Computed values

At the r2SCAN+U level, V2SiO4 in Fd-3m shows a shear elastic modulus of 109 GPa, a Young's modulus (Y) of 278 GPa, a Poisson's ratio ν of 0.27, a D_calc of 4.61 g cm⁻³, a bulk modulus of elasticity of 204 GPa and a Ranganathan–Ostoja-Starzewski anisotropy index of 0.15.
According to r2SCAN+SOC, ordered W0.5Mo0.5 in No. 146 has a mean density of states in a window of roughly ±0.4 eV centred on E_F of 0.478 states/eV per atom.
According to DFT-PBEsol, 4H-ZnS has a volume per atom of 19.2 Å3/atom. Experiment gives ZnS (P63mc) a volume of 19.81 Å³/atom (4-layer polytype, diffraction).
At the DFT-r2SCAN level, SrLaPt4 in No. 216 shows a real relative permittivity (n² − k²) at 633 nm of -7.2 and an imaginary part of the dielectric function at 633 nm of 24.
At the DFT-PBEsol level, V2Au3Zn in No. 123 (remark: not the ground state; doubtful) shows a mean density of states in a window of roughly ±0.2 eV centred on E_F of 0.949 states/eV per atom.
According to DFT-r2SCAN, Ca2Pt6SiB in No. 166 has a plasma frequency ω_p of 3.56 eV, an RMS Fermi velocity of 6.31 ×10⁵ m/s, an interconnect figure of merit ρλ of 26.0 ×10⁻¹⁶ Ω m², a minimum plasma frequency of 3.43 eV, a largest principal plasma frequency of 3.83 eV and a ρ × λ (best axis) of 24.9 ×10⁻¹⁶ Ω m².
At the r2SCAN+rVV10 with HSE06 band edges level, Ir(111)/PbO(001) shows a Schottky barrier height for electrons of 0.780 eV.
According to r2SCAN+rVV10, PbAlCl5 in C2/c has a m_e* of 0.94 m_e.